compound & symmetry & system & theory & cell volume per atom [Å³/atom] & experimental value \\
\hline
Sr2Pd2Ga3 & C2/m, #12 & - & r²SCAN & 22.1 & - \\
CsISO2 & Cm, #8 & - & GGA-PBEsol & 26.0 & - \\
InAl2BP4 & R3m & at 4 GPa & GFN1-xTB (tight binding) & 19.5 & - \\
CdP4 & P41212 & - & r2SCAN+rVV10 & 20.4 & CdP4 (P21/c): volume 20.67 Å³/atom (diffraction) \\
In2Al5P3As4 & R3m & - & GFN1-xTB (tight binding) & 22.8 & - \\
Ge3SiO8 & P2/m, #10 & - & PET-OMAD-S (machine-learned potential) & 9.0 & - \\
Te2Se2O3 & P1, #1 & - & r2SCAN+rVV10 & 19.7 & - \\
Ga3AlP2As2 & Pmm2, #25 & - & GFN1-xTB (tight binding) & 22.7 & - \\